Calculated properties

With DD-RSH-CAM with spin-orbit coupling, we obtain for Ba2PI (R-3m) a calculated band gap of 2.34 eV.
With hybrid DFT (HSE06), we obtain for InP (at 2 GPa) a calculated band gap of 1.66 eV. As measured, InP (sphalerite, F-43m) at ambient pressure has a band gap of 1.35 eV (at Γ).
With hybrid DFT (HSE06), we obtain for defect chalcopyrite Al2HgS4 a calculated band gap of 3.14 eV.
Calculations on Ti2VCN2 (P3m1) with r2SCAN+rVV10 yield a calculated band gap of 0.00 eV.
Calculations on HgSO4 (Pmn21) with WC yield a calculated band gap of 1.38 eV. Experiment gives it a band gap of 4.13 eV (298 K, UV-Vis-NIR transmittance).
With DFT (r2SCAN), we obtain for Ru3Pa2Ge (R-3m) a calculated band gap of 0.00 eV.
With GLLB-SC, we obtain for rock-salt SrTe (-1.2% (110) biaxial strain) a calculated band gap of 3.16 eV. In experiments on unstrained SrTe (Fm-3m), the smallest direct gap is 3.6 eV (optical spectroscopy).
Calculations on Rb2NO2Br (Amm2) with DD-r2SCANH with spin-orbit coupling yield a calculated band gap of 7.12 eV.
With DFT (PBE), we obtain for zinc-blende AlP (F-43m) (-1.5% (001) biaxial strain) a calculated band gap of 1.50 eV. In experiments on unstrained AlP (F-43m), the band gap is 2.45 eV (300 K, indirect absorption edge).
Calculations on a (010) slab of ordered In0.2Ga0.8P (Cm) (5.8 Å thick layer) with HSE06@PBE yield a calculated band gap of 1.13 eV.
With hybrid DFT (HSE06), we obtain for ThBa2GeO6 (Fm-3m) a calculated band gap of 5.97 eV.
With hybrid DFT (HSE06), we obtain for AlScCs2S4 (C2) a calculated band gap of 4.00 eV.
With hybrid DFT (HSE06), we obtain for Zn2Se4O9 (C2) a calculated band gap of 2.67 eV.
With PBE+SOC, we obtain for PtAg (I41/amd) a calculated band gap of 0.00 eV.
With GW (G0W0@PBE), we obtain for AlN a calculated band gap of 5.77 eV. In the lab, AlN (P63mc) shows a band gap of 6.2 eV (wurtzite, 298 K).
With HSE06@PBE, we obtain for AgNO3 (R-3c) (on the lattice of NaNO3) a calculated band gap of 3.23 eV.